Simulation summary

compound, space group, system, observed, theory, formation energy [eV per atom]
KTaB2O6, "Pna21, orthorhombic", -, -, r2SCAN+rVV10, -2.80
potassium gadolinium beryllium germanide (KGdBe2Ge2), "P-3m1, trigonal", -, -, r2SCAN meta-GGA, -0.35
Fr2PoI4Br2, "I4/mmm, tetragonal", -, -, r2SCAN meta-GGA, -1.09
cesium cobalt sulfide (CsCo3S4), "Ima2, orthorhombic", -, -, r2SCAN meta-GGA, -0.66
indium oxide chloride (InOCl), "Pmmn, orthorhombic", -, -, optB86b-vdW, -1.54
211 MAX phase Zr2AlC, -, -, -, DFT (PBE), -0.68
CaPO3F, C2/m, -, -, r2SCAN meta-GGA, -3.06
MgIn2SnSb4, I-4, -, -, r2SCAN meta-GGA, -0.23
KTl4F5, I4/m, -, -, r2SCAN meta-GGA, -2.06
Ga6P5SCl, "Pmn21, orthorhombic", -, -, r2SCAN+D4, -0.65
Bi3O4Cl, C2/c, -, -, DFT (PBE), -1.23
intermetallic LuAuBe4, "F-43m, cubic", -, -, r2SCAN meta-GGA, -0.03
thallium tin chloride (TlSnCl5), "C2/m, monoclinic", -, -, r2SCAN+rVV10, -1.26
Cs3OBr, "P63/mmc, hexagonal", -, -, r2SCAN+rVV10, -1.58
WO3, P4/nmm, -, WO3 (P21/c): formation enthalpy = -842.9 kJ/mol, DFT (PBE), -2.17
TlCr5Te8, C2/m, -, -, DFT (PBE), -0.21
intermetallic MgNiAl2, "Cmcm, orthorhombic", -, -, DFT (PBE), -0.37
NiGe3P4, "I-42m, tetragonal", -, -, r2SCAN+rVV10, -0.17
HfMoN2, P-6m2, -, -, WC, -1.23
MgSeS, "Pmn21, orthorhombic", -, -, r2SCAN+rVV10, -1.02
LaPt3B, P4mm, -, -, r2SCAN meta-GGA, -0.98
technetium(III) fluoride (TcF3), "R-3c, rhombohedral", -, -, r2SCAN meta-GGA, -2.12
InTa2S4, Pmm2, -, -, r2SCAN meta-GGA, -1.09
ThGeO4, F-43m, no spin, -, r2SCAN meta-GGA, -2.65
zirconium niobium carbide (ZrNbC2), "P-3m1, trigonal", -, -, DFT (PBEsol), -0.30
NaGeN, P63mc, -, -, HSE06 hybrid DFT, -0.11
rhenium beryllium aluminum silicide (Re3BeAlSi4), "P1, triclinic", -, -, r2SCAN meta-GGA, -0.40
Lu2SeO6, P321, -, -, HSE06 hybrid DFT, -2.34
dinickel trioxide (Ni2O3), "R-3, rhombohedral", -, Ni2O3 (phase not stated): formation enthalpy = -489.5 kJ/mol, r2SCANh, -1.17
RaPtHgIn2, I4mm, -, -, r2SCAN+rVV10, -0.57
intermetallic Cs2PbSn, "C2, monoclinic", -, -, r2SCAN meta-GGA, -0.35
lead indium aluminum selenide (PbInAlSe3), "P3m1, trigonal", -, -, optB86b-vdW, -0.55